First-principles data

## thallium tellurite (P3, trigonal)
HSE06 results
V/N: 25 Å^3/atom
expt.: Tl2TeO3 (Pban): volume = 20.17 Å³/atom (298 K, diffraction)

## TiAgAl2 (I-4m2)
PBEsol results
bulk elastic modulus: 114 GPa

## SnSiO₄ (Cmmm, orthorhombic)
PBEsol on HSE06 bands with spin–orbit coupling results
isotropic average of the electron mobility at T = 300 K: 307.6 cm2/V·s

## K5AgS3 (P-62m)
PET-MAD-S 1.6 (machine-learned potential) results
lowest zone-centre optic mode frequency (negative when imaginary): -44.92 1/cm

## Fr₄SnPo₂Se (C2/c, monoclinic)
r2SCAN+rVV10 results
computed bandgap: 1.7 eV

## Ta₂NbPd₂ (I4/mmm, tetragonal)
r2SCAN results
spin polarization of the current (negative for minority spin): 0.0 %
smallest principal value of the plasma frequency tensor: 3.80 eV
max. eigenvalue of the ω_p tensor: 5.59 eV
ρ_0λ: 9.8 10⁻¹⁶ Ω m²
best-axis resistivity scaling figure of merit ρ_0 × λ: 8.0 10⁻¹⁶ Ω m²
ρ_0λ along the worst transport axis: 17.0 10⁻¹⁶ Ω m²

## NaYSe₂ (R-3m, rhombohedral), -1.6% (0001) biaxial strain
PET-OMAD-S (machine-learned potential) results
V/N: 24 Å^3/atom

## YNiGa (Pnma)
r2SCAN, from the optical spectrum results
Drude plasma frequency: 3.49 eV